DFT results

Measurements on BiClTe (P63mc) find a standard entropy of 143.9 J/(mol K) (298 K, from decomposition vapour pressure data). According to r²SCAN+rVV10, BiClTe [P6_3mc] has a vibrational entropy (50 K) of 27.0 J/(mol K), a vibrational entropy (100 K) of 62.7 J/(mol K), a vibrational entropy (200 K) of 109.2 J/(mol K), a vibrational entropy (298 K) of 138.0 J/(mol K), a vibrational entropy (600 K) of 189.6 J/(mol K) and a vibrational entropy (1000 K) of 227.7 J/(mol K). According to r2SCAN, Bi2Nb3S6 [P6_3/mcm] has a vibrational entropy (50 K) of 41 J/(mol K), a vibrational entropy (100 K) of 106 J/(mol K), a vibrational entropy (200 K) of 227 J/(mol K), a vibrational entropy (298 K) of 318 J/(mol K), a vibrational entropy (600 K) of 497 J/(mol K) and a vibrational entropy (1000 K) of 635 J/(mol K). According to r2SCAN, Ga4In2O9 [P-3c1] has a vibrational entropy (50 K) of 12 J/(mol K), a vibrational entropy (100 K) of 58 J/(mol K), a vibrational entropy (200 K) of 171 J/(mol K), a vibrational entropy (298 K) of 273 J/(mol K), a vibrational entropy (600 K) of 496 J/(mol K) and a vibrational entropy (1000 K) of 680 J/(mol K). At the r2SCAN level, As4HgMgSi2 [I-4] shows a vibrational entropy (50 K) of 38.4 J/(mol K), a vibrational entropy (100 K) of 95.2 J/(mol K), a vibrational entropy (200 K) of 189.6 J/(mol K), a vibrational entropy (298 K) of 257.6 J/(mol K), a vibrational entropy (600 K) of 389.6 J/(mol K) and a vibrational entropy (1000 K) of 489.6 J/(mol K). At the r2SCAN level, DySnGe [Cmcm] shows a vibrational entropy (50 K) of 17.4 J/(mol K), a vibrational entropy (100 K) of 49.8 J/(mol K), a vibrational entropy (200 K) of 95.1 J/(mol K), a vibrational entropy (298 K) of 123.6 J/(mol K), a vibrational entropy (600 K) of 175.2 J/(mol K) and a vibrational entropy (1000 K) of 213.3 J/(mol K). According to r2SCAN, Eu2LiO4Sm [Pnma] has a vibrational entropy (50 K) of 19.2 J/(mol K), a vibrational entropy (100 K) of 60.8 J/(mol K), a vibrational entropy (200 K) of 140.8 J/(mol K), a vibrational entropy (298 K) of 203.2 J/(mol K), a vibrational entropy (600 K) of 330.4 J/(mol K) and a vibrational entropy (1000 K) of 429.6 J/(mol K). According to r2SCAN, AsBaBiO6 [P312] has a vibrational entropy (50 K) of 21.6 J/(mol K), a vibrational entropy (100 K) of 60.3 J/(mol K), a vibrational entropy (200 K) of 132.3 J/(mol K), a vibrational entropy (298 K) of 193.5 J/(mol K), a vibrational entropy (600 K) of 327.6 J/(mol K) and a vibrational entropy (1000 K) of 437.4 J/(mol K). As measured, Si (Fd-3m) has a standard entropy of 18.83 J/(mol K) (298.15 K). According to r2SCAN, open-framework Si (Si24) [Cmcm] has a vibrational entropy (50 K) of 0.10 k_B per atom, a vibrational entropy (100 K) of 0.48 k_B per atom, a vibrational entropy (200 K) of 1.44 k_B per atom, a vibrational entropy (298 K) of 2.31 k_B per atom, a vibrational entropy (600 K) of 4.16 k_B per atom and a vibrational entropy (1000 K) of 5.63 k_B per atom. According to r²SCAN+U, Ca2O6WZr [P2_1/c] has a vibrational entropy (50 K) of 10 J/(mol K), a vibrational entropy (100 K) of 47 J/(mol K), a vibrational entropy (200 K) of 132 J/(mol K), a vibrational entropy (298 K) of 205 J/(mol K), a vibrational entropy (600 K) of 358 J/(mol K) and a vibrational entropy (1000 K) of 481 J/(mol K). At the r²SCAN+rVV10 level, SSeW [P-3m1] shows a vibrational entropy (50 K) of 6.0 J/(mol K), a vibrational entropy (100 K) of 21.6 J/(mol K), a vibrational entropy (200 K) of 54.0 J/(mol K), a vibrational entropy (298 K) of 78.9 J/(mol K), a vibrational entropy (600 K) of 128.1 J/(mol K) and a vibrational entropy (1000 K) of 165.6 J/(mol K). At the r2SCAN level, AgCuS [Pnma] shows a vibrational entropy (50 K) of 27.6 J/(mol K), a vibrational entropy (100 K) of 57.0 J/(mol K), a vibrational entropy (200 K) of 98.1 J/(mol K), a vibrational entropy (298 K) of 125.4 J/(mol K), a vibrational entropy (600 K) of 176.1 J/(mol K) and a vibrational entropy (1000 K) of 213.9 J/(mol K). At the r2SCAN level, GdP5 [P21/m] shows a vibrational entropy (50 K) of 12.6 J/(mol K), a vibrational entropy (100 K) of 43.8 J/(mol K), a vibrational entropy (200 K) of 103.8 J/(mol K), a vibrational entropy (298 K) of 151.2 J/(mol K), a vibrational entropy (600 K) of 246.6 J/(mol K) and a vibrational entropy (1000 K) of 321.0 J/(mol K).